First-principles data

With r²SCAN, we obtain for Zr5Ga in P4/mmm, tetragonal a volume of 21.9 Å³/atom.

Calculations on Pt2TeSeS2 in P3m1, trigonal (superlattice, 2/2 stacking) with r²SCAN+D3(BJ) yield a volume of 20.2 Å³/atom.

Calculations on CsCd(CO3)2 in C2/c, monoclinic with r²SCAN yield a volume of 15.3 Å³/atom.

With r²SCAN, we obtain for Sc2(CN2)3 in C2/m, monoclinic a volume of 10.9 Å³/atom.

Calculations on RbPbBr3 in Cmcm, orthorhombic with r²SCAN+rVV10 yield a volume of 35.4 Å³/atom.

Calculations on Gd2TeSe2 in Immm, orthorhombic with r²SCAN+rVV10 yield a volume of 32.7 Å³/atom.

With GGA-PBEsol, we obtain for KCO2H in Cmcm a volume of 13.6 Å³/atom.

With r²SCAN+rVV10, we obtain for BaCaPb2Cl8 in Pmmm a volume of 28.2 Å³/atom.

Calculations on NbN in Pm-3m, cubic with optB88-vdW yield a volume of 12.9 Å³/atom. Experiment gives NbN (Fm-3m) a volume of 10.57 Å³/atom (diffraction).

With EAM (force field), we obtain for L11 PdAg in R-3m, rhombohedral a volume of 15.7 Å³/atom.

With r²SCAN, we obtain for Sc2CoIn in P4/mmm, tetragonal (-1.5% biaxial strain parallel to (100)) a volume of 18.7 Å³/atom.

With r²SCAN, we obtain for CaLa2Ni9 in R3m, rhombohedral a volume of 14.8 Å³/atom.